compound; symmetry; system; method; average volume per atom [Å³/atom]; experiment
BaZnPtTe3; P21/m; -; r²SCAN; 29.2; -
AgAsO2; C2; -; r²SCAN; 16.7; -
SrPtSbAs; Cm; -; PET-OMAD-S (machine-learned potential); 24.1; -
Sc3Ni2Ag; P4/mmm; -; r²SCAN; 17.0; -
LaZn2In2; I4/mmm; -; r²SCAN; 22.5; -
SrBi2TiO6; R3; pressurized to 4 GPa; r2SCAN+D3(BJ); 14.0; -
GeSbTe3; P21/m; at 1 GPa; r2SCAN+rVV10; 29.5; -
Ni5Cu7; C2/m; -; r²SCAN; 11.0; -
Ba3CdO4; R-3c; -; r²SCAN; 19.5; -
Cs2KAsO4; P21/m; -; r²SCAN; 21.7; -
ordered Cs2MgSn0.5Si0.5; Amm2; -; PET-OMat-S (machine-learned potential); 45.8; -
ordered Rb0.25K0.75CuO; Imm2; -; GGA-PBEsol; 21.6; -
Ti2NiIr2AgAl2; P-4m2; -; r²SCAN; 14.4; -
Mn2ScS4; P41; -; r²SCAN; 20.0; -
bcc SF6; Im-3m; -; rev-vdW-DF2; 14.4; SF6 (C2/m): volume = 12.64 Å³/atom (diffraction)
ScTa5; Cmmm; -; GGA-PBEsol; 18.2; -
ordered Cd0.25Hg0.75S0.25Te0.75; Amm2; (001) plane strained biaxially by +0.8%; r2SCAN+D4; 32.6; -
SrGa2O4; P21/c; -; HSE; 14.5; volume = 14.42 Å³/atom (diffraction)
Na3ScAs2Se6; C2/m; -; r²SCAN; 23.1; -
WSi2; P63/mmc; -; HSE06+D3; 14.9; WSi2 (I4/mmm): volume = 13.48 Å³/atom (diffraction)
ordered AlAs0.5Sb0.5; I-42d; (001) plane strained biaxially by +1.2%; r²SCAN; 26.3; -
Y3ScAu2; Pmc21; -; r²SCAN; 25.2; -
Sr3Ca3CoCu2Al3; Cm; pressurized to 0.5 GPa; HSE; 30.6; -
Na2La4Ta2S11O; P1; pressurized to 1.5 GPa; PET-OMat-S (machine-learned potential); 22.3; -